cubic PdIn intermetallic in Pm-3m by PET-MAD corrected by r2SCAN, by thermodynamic integration → melting point 1172 K, heat of fusion by a potential corrected by DFT 28.2 kJ/mol, change of volume on melting by a potential corrected by DFT 9.3 %; vs expt.: melting point 1558 K
cubic Ni3RhAl4 intermetallic in Im-3m by PET-OMAD-S (machine-learned potential) → mean linear thermal expansion coefficient at 300 K 12.77 10⁻⁶/K, mean Grüneisen parameter at 300 K 2.079, heat capacity at constant pressure at 300 K 183.60 J/(mol K), entropy at 298.15 K 213.36 J/(mol K)
tetragonal lanthanum iridium germanide LaIr2Ge2 in I4/mmm, element: Ge by r2SCAN, harmonic, at constant volume → harmonic heat capacity at 298 K by r2SCAN 118.5 J/(mol K)
orthorhombic CuAl2 intermetallic in Cmcm by PET-OMAD-S (machine-learned potential) → lowest optical phonon at the zone centre (negative if imaginary) 83.62 cm⁻¹, mean linear thermal expansion coefficient at 300 K 22.32 10⁻⁶/K, mean Grüneisen parameter at 300 K 2.419, heat capacity at constant pressure at 300 K 72.21 J/(mol K), entropy at 298.15 K 94.44 J/(mol K); vs expt.: CuAl2 (I4/mcm): linear thermal expansion coefficient 16.1 10⁻⁶/K, heat capacity 73.56 J/(mol K) (290 to 373 K, mean over 17-100 C)